{"formula": "BiSiTe₃", "sg": "R3̄, no. 148", "case": "electron self-trapping", "xc": "r2SCAN+rVV10", "remark": "no self-trapped carrier was found", "trapping energy E_trap [eV]": 0.00}
{"formula": "ScInTe₃", "sg": "Cmc2₁, no. 36", "case": "mobile holes (h⁺)", "xc": "r2SCAN + SOC", "remark": "The undoped crystal's own electrons and holes change the coefficient by 10 μV/K or more up to 10¹⁸ per cm³ at 600 K and up to 10¹⁹ at 900 K, and the second set's often at heavier doping and lower temperature too. Those values hang on the gap, and on giving electrons and holes the same relaxation time. r2SCAN usually makes a gap too narrow. HSE06 gives these bands a gap of 0.86 eV", "thermoelectric power at room temperature and a carrier density of 1e+18 cm⁻³ [uV/K]": 366, "thermoelectric power at room temperature and a carrier density of 1e+19 cm⁻³ [uV/K]": 183, "thermoelectric power at room temperature and a carrier density of 1e+20 cm⁻³ [uV/K]": 76, "thermoelectric power at room temperature and a carrier density of 1e+21 cm⁻³ [uV/K]": 19}
{"formula": "hexagonal WSi₂", "sg": "P6₂22, no. 180", "case": "under uniaxial strain of -1% in the [11̄00] direction", "xc": "MACE-MPA-0 (machine-learned potential)", "mean atomic volume [Å³ per atom]": 13, "lab value": "unstrained WSi2 (I4/mmm): volume = 13.48 Å³/atom (diffraction)"}
{"formula": "CoSnSi2", "sg": "P4/mbm", "xc": "r2SCAN", "remark": "the magnetic order is undecided", "maximum local magnetic moment [μ_B]": 0.43, "net magnetization [T]": 0.00, "abs((N_↑ − N_↓)/(N_↑ + N_↓)) at EF [%]": 0.00, "FM stabilisation energy against the most favourable competing order [meV per magnetic atom]": -3}
{"formula": "MgSn₂O₃", "sg": "Pnma, no. 62", "xc": "r2SCAN + SOC", "valence-band spin splitting [meV]": 0.00, "valence-band linear Rashba/Dresselhaus spin-splitting coefficient [eV Å]": 0.00, "conduction-band spin splitting Δc [meV]": 0.00, "spin-splitting coefficient α for conduction electrons [eV Å]": 0.00}
{"formula": "Sc₂GaF₉", "sg": "P3̄m1, no. 164", "case": "n-type conduction", "xc": "HSE06 + SOC", "remark": "The electrons are so heavy that they may hop rather than move in bands, which the calculation assumes", "thermoelectric power at room temperature and a carrier density of 1e+18 cm⁻³ [uV/K]": -846, "thermoelectric power at room temperature and a carrier density of 1e+19 cm⁻³ [uV/K]": -648, "thermoelectric power at room temperature and a carrier density of 1e+20 cm⁻³ [uV/K]": -450, "thermoelectric power at room temperature and a carrier density of 1e+21 cm⁻³ [uV/K]": -254}
{"formula": "Pd₂AgAl", "sg": "P4/mmm, no. 123", "xc": "r2SCAN", "imaginary dielectric function ε2 (interband only) at 0.5 eV": 42, "imaginary dielectric function ε2 (interband only) at 0.75 eV": 21, "imaginary dielectric function ε2 (interband only) at 1 eV": 14, "imaginary dielectric function ε2 (interband only) at 1.25 eV": 17, "imaginary dielectric function ε2 (interband only) at 1.5 eV": 17, "imaginary dielectric function ε2 (interband only) at 2 eV": 8.5}
{"formula": "Ba₂Pd₄AgSb₃", "sg": "P4̄m2, no. 115", "xc": "r2SCAN", "L* (CIELAB colour)": 72, "colour parameter a*": 3, "colour coordinate b*": 11, "chroma C*": 12}